First-principles data

DFT (r2SCAN) gives the BiScV$_{2}$O$_{8}$(11$\bar{2}$0) surface (P$\bar{3}$m1) (top layer 2 O, then BiScV$_{2}$O$_{4}$) an unoccupied surface-state position below the conduction band edge of 0.19 eV and a direction-averaged surface stress (tensile positive) of 0.3 N/m. DFT (r2SCAN) gives the Ca$_{3}$Cu$_{4}$Si$_{4}$(114) surface (Immm) (top layer Si, then Si and CaCu) a direction-averaged surface stress (tensile positive) of 0.0 N/m. DFT (r2SCAN) predicts that YNi6P4 (P-6m2) has a volume of 12.2 Å3/atom. DFT (r2SCAN) predicts that SrNiSi$_{3}$ (I4mm) (remark: metallic, and in good metals electrons carry most of the heat) has a Wiedemann–Franz estimate of κ$_{e}$ at T = 300 K of 37 W/m-K, a bulk-to-shear modulus ratio of 1.55, a longitudinal sound velocity v$_{L}$ of 6.34 km s⁻¹, a speed of sound (transverse waves) of 3.74 km s⁻¹, an average sound velocity of 4.14 km s⁻¹, a T$_{Debye}$ of 479 K and a minimum lattice thermal conductivity κ$_{min}$ of 1.2 W/m-K. Experimentally, it has a Debye temperature of 458 K (polycrystal, calorimetric, low-temperature heat capacity).